DFT results

Within DFT (r2SCAN), L12 Mn3Ge is found to have a largest atomic moment of 3.51 μB, a magnetisation of 0.00 T, a size of the spin polarisation at Fermi level of 0.00 % and a lead of parallel spins over the best other order of -115 meV per magnetic atom. In the lab, it shows an ordered moment of 0.87 μB (powder, for Mn, saturation magnetisation per Mn). In the lab, Mn3Ge (D0_22, I4/mmm) shows a saturation magnetisation of 0.09 T (298 K).